Calculated properties

## KLiH₂S₂ (P4̄m2, no. 115), P = 16 GPa
BLYP results
calculated smallest direct gap: 1.838 eV

## tetradymite-type Sb₂SeTe₂, nanosheet, 1L
PBE+D3 results
calculated smallest direct gap: 0.937 eV
measured: bulk Sb2SeTe2 (R-3m): band gap = 0.34 eV (296 K, optical transmission)

## zinc-blende GaAs (F-43m)
GW (G₀W₀@PBE) results
calculated smallest direct gap: 1.313 eV
measured: band gap = 1.42 eV (300 K, bulk)

## BaS₃ (P4̄2₁m, no. 113), (110) biaxial strain, ε∥ = -3%, ε⊥ = 0
HSE06@PBE results
calculated smallest direct gap: 2.295 eV
measured: BaS3 (P-421m): optical gap = 2.6 eV (give or take 0.1, at room temperature, from a Tauc plot of transmittance, on a polycrystalline film)

## wurtzite InAs (P63mc), on the lattice of InP
PBE0 results
calculated smallest direct gap: 1.265 eV
measured: InAs (wurtzite, P63mc): band gap = 0.44 eV (nanostructure, 300 K, polarized photocurrent spectroscopy)

## zinc blende AlN, (110) surface, 15.5-Å-thick slab
HSE06 results
calculated smallest direct gap: 4.232 eV
measured: AlN (F-43m): smallest direct gap = 5.93 eV (film, spectroscopic ellipsometry)

## SnSSe, nanosheet, in-plane εxx = εyy = +2.4%
HSE06 results
calculated smallest direct gap: 2.206 eV

## WO₂ (R3m, no. 160), nanosheet, 1L
PBE results
calculated smallest direct gap: 1.931 eV

## ZnSnAs₂ (P4̄m2, no. 115)
PBE0 results
calculated smallest direct gap: 1.042 eV
measured: ZnSnAs2 (I-42d): band gap = 0.73 eV

## In₂BP₃ (I4̄m2, no. 119)
HSE06@PBE results
calculated smallest direct gap: 1.057 eV

## wurtzite AlAs (P6₃mc, no. 186)
GW (G₀W₀@LDA) results
calculated smallest direct gap: 2.121 eV
measured: AlAs (F-43m): smallest direct gap = 3.02 eV (300 K)

## ZnGaAlO₄ (Imma, no. 74), (100) biaxial strain, ε = +4.5%
r2SCAN+rVV10 results
calculated smallest direct gap: 3.092 eV

## SiO₂ (I4₁/amd, no. 141)
GW (G₀W₀@PBE) results
calculated smallest direct gap: 9.383 eV
measured: SiO2 (P42/mnm): optical gap = 8.75 eV (single crystal, 290 K, optical absorption threshold)

## pyrochlore AgTaO3 (Fd-3m), +2.4% biaxial strain in the (110) plane
HSE06 results
calculated smallest direct gap: 2.974 eV

## GaAl2P3 (P3m1), -0.8% biaxial strain in the (0001) plane
GW (G₀W₀@PBE) results
calculated smallest direct gap: 3.173 eV

## scheelite-type BaWO₄
HSE06@PBE results
calculated smallest direct gap: 6.509 eV

## BaCu₂S₂ (I4/mmm, no. 139)
PW91 results
calculated smallest direct gap: 0.457 eV
measured: BaCu2S2 (α, Pnma): band gap = 2.3 eV

## InBN2 (P-4m2)
AM05 results
calculated smallest direct gap: 0.859 eV

## α-GeSe (Pnma, no. 62)
HSEsol results
calculated smallest direct gap: 1.439 eV
measured: smallest direct gap = 1.21 eV (orthorhombic layered, 300 K, photoreflectance)

## GaAl₂BN₄ (I4̄2m, no. 121), (100) biaxial strain, ε = -0.8%
rVV10 results
calculated smallest direct gap: 3.166 eV

## InGaAl₂N₄ (I4̄, no. 82)
PBE0@PBE results
calculated smallest direct gap: 3.920 eV

## hexagonal ZnTiO₃
PBE results
calculated smallest direct gap: 3.067 eV
measured: band gap = 3.1 eV

## β-AgI (P6₃mc, no. 186)
PBEsol results
calculated smallest direct gap: 1.233 eV
measured: band gap = 2.8 eV

## GaAlN₂ (R3m, no. 160)
rev-vdW-DF2 results
calculated smallest direct gap: 2.660 eV

## Sr₃CdNb₂O₉ (P3̄m1, no. 164)
PBEsol results
calculated smallest direct gap: 3.005 eV

## NaO (P-62m)
HSE06@PBE results
calculated smallest direct gap: 4.407 eV

## ScInN₂ (Cm, no. 8)
PBE results
calculated smallest direct gap: 1.453 eV

## Ba₂TiSnO₆ (P4/mmm, no. 123)
PBEsol0 results
calculated smallest direct gap: 4.189 eV

## Mo₂S₃Se (P3m1, no. 156)
PBE results
calculated smallest direct gap: 1.294 eV

## KSnP (P63mc)
PBEsol results
calculated smallest direct gap: 0.912 eV

## c-BAs, +2.4% strain applied along the [001] axis
HSE06@PBE results
calculated smallest direct gap: 3.929 eV
measured: unstrained BAs (zinc blende, F-43m): smallest direct gap = 4.12 eV (300 K, spectroscopic ellipsometry)

## YScAlN3 (P3m1), -1% biaxial strain in the (0001) plane
HSEsol results
calculated smallest direct gap: 2.486 eV